At the DFT-PBEsol level, CSi9 (space group I-4) shows a mean atomic volume of 18 Å^3/atom.
At the HSEsol level, Ag8HgCdIn7AsTe7S7 (space group P1) (spin polarization neglected) shows a mean atomic volume of 28 Å^3/atom.
At the DFT-r2SCAN level, BeHgCdSe3 (space group Imm2) shows a mean atomic volume of 25 Å^3/atom.
According to DFT-r2SCAN, Cd3ZnSSe3 (space group P3m1) has a mean atomic volume of 26 Å^3/atom.
According to DFT-PBEsol, PbIr2S6 (space group P-31m) has a mean atomic volume of 20 Å^3/atom.
At the DFT-PBEsol level, strontium nitride hydride (space group R3m) shows a mean atomic volume of 19 Å^3/atom.
At the CAM-B3LYP level, lonsdaleite silicon (biaxial ε∥ = +1%, (11-20) plane) shows a mean atomic volume of 20 Å^3/atom. Experimentally, unstrained Si (Fd-3m) has a volume of 20.02 Å³/atom (300 K, diffraction).
At the DFT-r2SCAN level, Ti2Ge3Si (space group C2221) shows a mean atomic volume of 15 Å^3/atom.
At the r2SCAN0 level, Rb2HfO3 (space group Cmce) shows a mean atomic volume of 22 Å^3/atom.
According to r2SCAN+U, MnInCl2F (space group P4/mmm) has a mean atomic volume of 22 Å^3/atom.
At the r2SCAN+U level, HgV4O10 (space group C2/m) shows a mean atomic volume of 13 Å^3/atom.
According to HSE06+D3(BJ), C16H22O8 (space group P-1) has a mean atomic volume of 9 Å^3/atom. When C16H22O8 (P-1) is measured, the volume is 9.77 Å³/atom (293 K, diffraction).
According to DFT-r2SCAN, RbCu3SSe (space group P3m1) has a mean atomic volume of 26 Å^3/atom.
According to DFT-r2SCAN, Ti2Ge (space group Pnma) has a mean atomic volume of 16 Å^3/atom.
According to DFT-r2SCAN, calcio-olivine (C2S) has a mean atomic volume of 14 Å^3/atom. Experiment gives Ca2SiO4 (Pnma) a volume of 13.81 Å³/atom (diffraction).
At the DFT-r2SCAN level, BaYF5 (space group P21/m) shows a mean atomic volume of 16 Å^3/atom.